First-principles data

Task: estimate the r2SCAN+rVV10 with HSE06 band edges result for Te vacancy in InSiTe3 (space group C2/m) (site 4i at 0.25 0 0.26, in the growth that favours it most).
Answer: charge-state +2 formation energy (E$_F$ at the VB maximum) 0.79 eV, charge-state +1 formation energy (E$_F$ at the VB maximum) 1.09 eV, charge-state 0 formation energy (E$_F$ at the VB maximum) 1.40 eV and charge-state -2 formation energy (E$_F$ at the VB maximum) 4.16 eV

Q: What does DFT-r2SCAN give for Y4InCBi (space group Cmcm)?
A: The EFG V$_{zz}$ (In) is -4.34 ×10²¹ V/m², the In quadrupolar asymmetry parameter η$_Q$ is 0.02, the In quadrupolar coupling magnitude is 81.0 MHz, the maximum indium nuclear quadrupole resonance (NQR) frequency is 13.5 MHz, the EFG V$_{zz}$ (C) is 0.95 ×10²¹ V/m² and the C quadrupolar asymmetry parameter η$_Q$ is 0.10.

Q: What does DFT-HSE06 give for Fr3TiF6 (space group Immm)?
A: The calculated band gap is 2.6 eV.

Q: What does DFT-r2SCAN give for Ti$_2$V$_2$Ga (space group C2/m, no. 12)?
A: The V quadrupolar coupling magnitude is 3.37 MHz, the maximum vanadium nuclear quadrupole resonance (NQR) frequency is 0.721 MHz, the EFG V$_{zz}$ (Ga) is 8.58 ×10²¹ V/m², the Ga quadrupolar asymmetry parameter η$_Q$ is 0.26, the Ga quadrupolar coupling magnitude is 35.5 MHz and the maximum gallium nuclear quadrupole resonance (NQR) frequency is 17.9 MHz.

Task: estimate the DFT-r2SCAN result for Mn$_3$Ni$_5$ (space group Cmmm, no. 65).
Answer: average vacancy-set energy 1.77 eV

Q: What does DFT-r2SCAN give for delafossite LaCuO2 (space group R-3m)?
A: The B/G is 3.96, the v$_l$ is 5.18 km s⁻¹, the transverse sound velocity is 2.25 km s⁻¹, the average sound speed v$_{avg}$ is 2.54 km s⁻¹, the Debye temperature θ$_D$ is 288 K and the minimum lattice thermal conductivity κ$_{min}$ is 0.78 W/m-K.

Task: estimate the r2SCAN+rVV10 result for Cmcm TaB(010) on Amm2 BaTiO3(100).
Answer: minimum distance across the interface d$_{min}$ 2.01 Å and dipole-induced potential shift at the interface 0.28 eV

Q: What does r2SCAN+U give for BiNiTeO$_6$ (space group P$\bar{3}$1c, no. 163)?
A: The Bi 6s orbital occupancy per atom is 1.8, the centre of gravity of the occupied Bi 6s states with respect to the Fermi energy is -8.39 eV, the Bi 6p orbital occupancy per atom is 1.2, the centre of gravity of the occupied Bi 6p states with respect to the Fermi energy is -4.61 eV, the Ni 3d orbital occupancy per atom is 8.1 and the centre of gravity of the occupied Ni 3d states with respect to the Fermi energy is -3.13 eV.

Q: What does DFT-HSE06 give for a sheet of MoTe2 (space group P-6m2) (3 layers)?
A: The calculated E$_g$^dir is 1.392 eV.
As measured, MoTe2 (P63/mmc) has a smallest direct gap of 1.06 eV (roughly, as the A exciton's energy, at an unstated temperature, by spectroscopic ellipsometry, on exfoliated multilayer flakes).

Task: estimate the DFT-r2SCAN result for Cs$_3$Ga$_3$V$_4$O$_{16}$ (space group P$\bar{1}$, no. 2).
Answer: effective mass of electrons 5.10 mₑ

Q: What does r2SCAN+rVV10 give for Ra$_2$P$_7$I (space group P2$_1$/m, no. 11)?
A: The formation energy from the elements is -0.8 eV per atom.

Q: What does DFT-r2SCAN give for ScTaN$_2$ (space group R3m, no. 160)?
A: The modulus of rigidity (G) is 196 GPa, the Young's modulus (Y) is 478 GPa, the Poisson ratio is 0.22, the calculated density is 9.68 g/cc, the inverse volume compressibility is 283 GPa and the universal anisotropic index is 0.15.

Task: estimate the optB86b-vdW result for δ-cesium lead triiodide (space group Pnma, no. 62).
Answer: formation energy from the elements -1.1 eV per atom
As measured, CsPbI3 (Pnma) has a formation enthalpy of -538.9 kJ/mol (solution calorimetry in DMSO).

Q: What does HSE06 + spin-orbit coupling give for electrons in Sr$_2$BiV$_3$O$_{11}$ (space group P$\bar{1}$, no. 2) (remark: The electrons are so heavy that they may hop rather than move in bands, which the calculation assumes)?
A: The Seebeck coefficient α for a doping density of 1e+18/cm³ at 900 K is -781 μV/K, the Seebeck coefficient α for a doping density of 1e+19/cm³ at 900 K is -583 μV/K, the Seebeck coefficient α for a doping density of 1e+20/cm³ at 900 K is -384 μV/K and the Seebeck coefficient α for a doping density of 1e+21/cm³ at 900 K is -178 μV/K.

Q: What does r2SCAN+rVV10 give for CrSbF$_6$ (space group R$\bar{3}$, no. 148)?
A: The formation energy from the elements is -2.7 eV per atom.

Task: estimate the HSE06 + spin-orbit coupling result for electrons in NiPd$_3$S$_4$ (space group P4$_2$/m, no. 84).
Answer: maximum power factor per unit relaxation time (PF/τ) for Seebeck magnitudes ≥ 100 μV/K at 600 K 12 ×10¹⁰ W/(m K² s) and maximum power factor per unit relaxation time (PF/τ) for Seebeck magnitudes ≥ 100 μV/K at 900 K 23 ×10¹⁰ W/(m K² s)

Task: estimate the DFT-PBEsol result for Mg$_2$CdZnSe$_4$ (space group Amm2, no. 38).
Answer: hole effective mass (harmonic mean over directions) 0.370 mₑ, Hill-averaged shear modulus G$_H$ 17.23 GPa, Young's modulus (Voigt–Reuss–Hill average) 46.51 GPa, Hill-averaged Poisson ratio 0.350 and v$_L$ (polycrystal) 4.126 km s⁻¹

Q: What does MACE-MPA-0 (machine-learned potential) give for SnPtO$_4$ (space group Cmmm, no. 65)?
A: The Hill-averaged shear modulus G$_H$ is 72.00 GPa, the Young's modulus (Voigt–Reuss–Hill average) is 189.8 GPa, the Hill-averaged Poisson ratio is 0.318, the v$_L$ (polycrystal) is 5.578 km s⁻¹, the transverse acoustic velocity v$_T$ in polycrystalline form is 2.880 km s⁻¹ and the elastic-constant Debye temperature T$_D$ is 418.8 K.

Task: estimate the r2SCAN+U result for Mg$_2$Mn$_3$O$_8$ (space group C2/m, no. 12) (at T = 600 K).
Answer: median mean free path Λ of thermal energy carriers 20 nm, median heat-carrier speed 4.7 km s⁻¹ and median phonon scattering time for heat-carrying modes 3.9 ps

Task: estimate the DFT-r2SCAN result for Rh5CuZn4 (space group P4/mmm).
Answer: electronic density of states at the Fermi level N(E$_F$) 0.80 per eV per atom

Q: What does DFT-r2SCAN give for Au5Zn2Al (space group Pbam)?
A: The 450 nm reflectance is 70 %, the 550 nm reflectance is 73 %, the 633 nm reflectance is 74 % and the 650 nm reflectance is 74 %.

Task: estimate the optB88-vdW result for Ag$_2$GaBTeSe$_3$ (space group P1, no. 1) (remark: doubtful: it includes the strain energy of another functional's geometry).
Answer: mixing enthalpy with respect to I$\bar{4}$ Ag$_2$GaBSe$_4$ and I$\bar{4}$ Ag$_2$GaBTe$_4$ 5.179 meV/atom

Q: What does DFT-r2SCAN give for Ba3B6O11F2 (space group P21)?
A: The largest linear electro-optic coefficient is 1.34 pm/V, the maximum electro-optic figure of merit n³r is 6.30 pm/V and the largest n³r divided by the dielectric constant along the field is 0.79 pm/V.

Q: What does r2SCAN+rVV10 give for Na$_3$Tl$_3$PdBr$_8$ (space group C2/m, no. 12)?
A: The E$_{hull}$ is 64 meV/atom, the cohesion energy is 2.91 eV per atom, the calculated density is 5.13 g/cc and the SOC-corrected formation energy is -1.089 eV per atom.

Task: estimate the DFT-r2SCAN result for SmH2 (space group Fm-3m).
Answer: NN Sm–H separation 2.33 Å

Task: estimate the r2SCAN+rVV10 result for CuNb$_2$Se$_4$ (space group P3m1, no. 156).
Answer: free-carrier plasma frequency 2.26 eV, rms band velocity at the Fermi level 3.05 ×10⁵ m/s, bulk resistivity × electron mean free path 30.4 ×10⁻¹⁶ Ω m², minimum unscreened plasma frequency 0.55 eV, maximum Drude plasma frequency 2.74 eV and ρ × λ (best axis) 20.8 ×10⁻¹⁶ Ω m²

Task: estimate the DFT-r2SCAN result for K$_2$CuAsS$_4$ (space group Fddd, no. 70).
Answer: formation energy from the elements -0.7 eV per atom

Q: What does DFT-r2SCAN give for dicalcium aluminate (space group Fmmm, no. 69)?
A: The E$_{hull}$ is 28 meV/atom, the cohesion energy is 6.12 eV per atom and the calculated density is 3.47 g/cc.
As measured, Ca2Al2O5 (orthorhombic, Ima2) has a density of 3480 kg/m³ (prepared at 2500 MPa, X-ray density).

Q: What does DFT-HSE06 give for Si$_\text{i}$ migration in bixbyite yttria (neutral) (remark: this method missed its lab check)?
A: The energy barrier for migration in three dimensions is 1.48 eV.

Q: What does DFT-r2SCAN give for Si$_8$C$_8$H$_3$ (space group P6$_3$, no. 173)?
A: The incompressibility is 150 GPa.

Q: What does r2SCAN+U+rVV10 give for HgInVCl$_6$ (space group C2, no. 5)?
A: The V/N is 32 Å³ per atom.

Task: estimate the DFT-PBEsol result for InAl3Sb4 (space group I4/mmm).
Answer: incompressibility 65 GPa